{"formula": "CuAl2-type NiTa2", "xc": "PBEsol", "formation energy [eV per atom]": -0.25}
{"formula": "Th(CN2)2", "sg": "I4/mcm", "case": "start: r²SCAN", "xc": "GW (G0W0 from r²SCAN)", "computed band gap [eV]": 3.57}
{"formula": "zinc-blende GaAs", "case": "(111) in-plane biaxial strain of -3%", "xc": "PBEsol", "electron effective mass [electron masses]": 0.04, "experiment": "unstrained GaAs (cubic, F-43m): electron mass 0.067 m_e (300 K)"}
{"formula": "CsCl-type RuTi", "case": "under an applied pressure of 9 GPa", "xc": "PBE", "volume [Å³ per atom]": 14.1, "experiment": "RuTi (Pm-3m) at ambient pressure: volume 14.42 Å³/atom (diffraction)"}
{"formula": "SnSi3", "sg": "P-4m2", "xc": "PBEsol", "elastic constant C44 [GPa]": 56.30, "Poisson's ratio (Hill average)": 0.244, "Vickers hardness (empirical estimate) [GPa]": 7.087, "longitudinal speed of sound in a polycrystal [km/s]": 6.179, "transverse speed of sound in a polycrystal [km/s]": 3.595, "elastic Debye temperature [K]": 416.3}
{"formula": "In2MgSe4", "sg": "P-42m", "xc": "r²SCAN+rVV10", "density [g/cm³]": 4.81, "energy above competing phases [meV/atom]": 13, "cohesive energy [eV/atom]": 3.46}
{"formula": "AuFeBiLaO6", "sg": "Pc", "xc": "r²SCAN+U", "largest atomic moment [μB]": 3.93, "magnetisation [T]": 0.00, "lead of parallel spins over the best other order [meV per magnetic atom]": -11.9}
{"formula": "Sr2LiH4", "sg": "I4/mmm", "xc": "r²SCAN", "density [g/cm³]": 3.15, "energy above competing phases [meV/atom]": 101, "states at Fermi level [per eV per atom]": 0.34}
{"formula": "zinc-blende SiC", "xc": "PBEsol", "energy relative to the wurtzite structure [meV/atom]": -2.17}
{"formula": "SnAgSr", "sg": "P63/mmc", "xc": "r²SCAN", "largest atomic moment [μB]": 0.12, "magnetisation [T]": 0.07, "size of the spin polarisation at Fermi level [%]": 25}
{"formula": "Ag2Na", "sg": "Fd-3m", "xc": "PET-OMAD-S (machine-learned potential)", "bulk modulus [GPa]": 55}
{"formula": "Ba", "sg": "Im-3m", "case": "+2.4% uniaxial strain along [111]", "xc": "PET-MAD-S 1.6 (machine-learned potential)", "energy relative to the unstrained cell [meV/atom]": 2.037, "uniaxial stress, positive in tension [GPa]": 0.426}
{"formula": "LiH3CO4", "sg": "P1", "xc": "a learned potential, which relaxed it where DFT didn't", "volume, as a learned potential alone relaxes it [Å³ per atom]": 8.32, "formation energy, as a learned potential alone relaxes it [eV per atom]": -1.504, "energy above rivals, as a learned potential alone relaxes it [meV per atom]": 13}
{"formula": "MgSrAsH", "sg": "P3m1", "xc": "r²SCAN, of the electrons alone, at long wavelengths", "refractive index": 2.628, "birefringence": 0.075}
{"formula": "BiInCuZr", "sg": "P4/nmm", "case": "(100) surface plane, 6.3 Å thick", "xc": "PET-OMat-S (machine-learned potential)", "surface energy [J/m²]": 0.81}
{"formula": "zinc-blende BP", "case": "(110) in-plane biaxial strain of +1.5%", "xc": "GFN1-xTB (tight binding)", "computed band gap [eV]": 1.99, "experiment": "unstrained BP (F-43m): band gap 2.0 eV (298 K)"}